DFT results

Crystal; Symmetry; Case; Method; Remark; Result; expt.
Mo2EuTlO8; No. 126; -; r2SCAN; -; "EFG V_zz (Tl) 7.40 ×10²¹ V/m²; electric field gradient asymmetry η at the thallium nucleus 0.00; EFG V_zz (Mo) -5.63 ×10²¹ V/m²; electric field gradient asymmetry η at the molybdenum nucleus 0.00; Mo quadrupolar coupling magnitude 2.99 MHz; highest Mo NQR frequency 0.898 MHz"; -
Mn3Hg2O8; No. 12; -; r2SCAN+U; -; "effective mass m_n* for electrons 4° away from the c axis 1.3 m0; electron effective mass along [010] 1.5 m0; m_e* (4° from a*) 1.9 m0"; -
GaSbO3; No. 148; -; r2SCAN; -; E_form -1.73 eV/atom; -
AlGe; No. 8; -; r2SCAN; -; "absorption cross section per particle volume (C_abs/V) for a small sphere immersed in water, 400 to 700 nm 7.2 μm²/μm³; absorption cross section per particle volume (C_abs/V) for a small sphere immersed in water, 700 to 1350 nm 3.2 μm²/μm³"; -
Rh2Y3Si4; No. 12; -; r2SCAN; -; "average net Bader charge per Y atom 1.65 e; average net Bader charge per Rh atom -1.29 e; average net Bader charge per Si atom -0.59 e"; -
RuN3O3Cl; P63mc; -; LDA; -; hole effective mass (harmonic mean over directions) 2.179 m0; -
Al4CdZn3As4O4; No. 1; -; r2SCAN; -; "hole effective mass (harmonic mean over directions) 0.661 m0; largest normal-mode wavenumber at the simulation cell's Brillouin-zone center 664.5 cm^-1; formation energy referenced to the Pca21 phases of ZnAlAsO and CdAlAsO -1.151 meV per atom"; -
Mg3Ag6In2; C2/m; -; r2SCAN; -; "plasma frequency ω_p 6.16 eV; RMS Fermi velocity 9.83 ×10⁵ m/s; resistivity–mean free path product (ρλ) 13.5 ×10⁻¹⁶ Ω m²; plasma frequency along the direction where it is lowest 5.64 eV; highest plasma frequency ω_p in any direction 6.45 eV; electrical resistivity times electron mean free path (ρ·λ) for transport along the best axis 12.1 ×10⁻¹⁶ Ω m²"; -
AlIn2P3; No. 119; valence-band holes; r2SCAN + SOC; -; "(PF/τ)_max (300 K) 12 ×10¹⁰ W/(m K² s); (PF/τ)_max (600 K) 37 ×10¹⁰ W/(m K² s); (PF/τ)_max (900 K) 65 ×10¹⁰ W/(m K² s)"; -
TiSc2Te4; No. 12; -; r2SCAN+rVV10; -; "Ti quadrupolar coupling magnitude 25.6 MHz; highest Ti NQR frequency 5.48 MHz"; -
ordered AlAs0.5P0.5; No. 115; at 600 K; r2SCAN; -; "Λ_median of heat-carrying phonons 170 nm; median heat-carrier speed 3.5 km s⁻¹; median lifetime of heat-carrying phonons 48 ps"; -
GaZn2AgS4; No. 121; -; r2SCAN; -; electronic contribution to the dielectric constant from r2SCAN 5.85; -
Pt4La2Sb3As; No. 115; Sb-121 Moessbauer spectrometry; r2SCAN; -; average isomer shift relative to InSb 1.52 mm/s; -
SO2 (sulfur dioxide); No. 41; at 0.5 GPa; rev-vdW-DF2; -; average volume per atom 16.6 Å³/atom; SO2 (Aea2) at ambient pressure: volume = 18.45 Å³/atom (143 K, diffraction)
ZnRh2; No. 12; -; r2SCAN; -; "Rh 4d projected DOS at the Fermi level (states/eV per Rh atom) 1.23; Zn 3d projected DOS at the Fermi level (states/eV per Zn atom) 0.021"; -
In3Ca4; No. 148; -; r2SCAN; metallic, and in good metals electrons carry most of the heat; "B/G 1.59; longitudinal wave velocity 3.96 km s⁻¹; shear-wave speed c_s 2.32 km s⁻¹; v_m 2.57 km s⁻¹; characteristic Debye temperature Θ 247 K; minimum lattice thermal conductivity 0.50 W m⁻¹ K⁻¹"; -
BaBe(PO4)F; Cc; (010) surface, ending in O over O; r2SCAN; -; outward displacement of the outermost O atoms relative to the slab centre -0.14 angstrom; -
RaSnCl6; R-3; -; PBEsol; -; "hole effective mass (harmonic mean over directions) 1.821 m0; G_Hill 11.35 GPa; E_Hill 29.03 GPa; elastic stiffness coefficient c11 27.65 GPa; elastic stiffness coefficient c12 12.10 GPa; elastic stiffness coefficient c13 17.03 GPa"; -
FeB4 (iron tetraboride); No. 194; (10-10)-oriented surface, 9.9 Å film; HSE06; doubtful: it includes the strain energy of another functional's geometry; specific surface energy 2.42 J/m2; -
CaMg5Pt6; Cmmm; (010) surface, 19.1 Å film; PBEsol; -; average DOS within approximately ±0.2 eV of the Fermi level 0.301 states/eV per atom; -
PbOsO3; Fd-3m; -; r2SCAN; -; "Bader volume averaged over Pb sites 24.0 Å^3; Bader volume averaged over Os sites 11.2 Å^3; Bader volume averaged over O sites 11.3 Å^3"; -
BiCa2Ba2SbS; No. 107; -; r2SCAN+rVV10; -; "C11 90.7 GPa; C12 14.5 GPa; C13 11.7 GPa; C33 82.5 GPa; C44 16.5 GPa; C66 26.5 GPa"; -
MgB2C2; No. 58; -; r2SCAN; -; average volume per atom 9.2 Å³/atom; -
ordered Sn0.6Si0.1Ge0.3; No. 44; -; PET-OMAD-S (machine-learned potential); -; bulk elastic modulus 49 GPa; -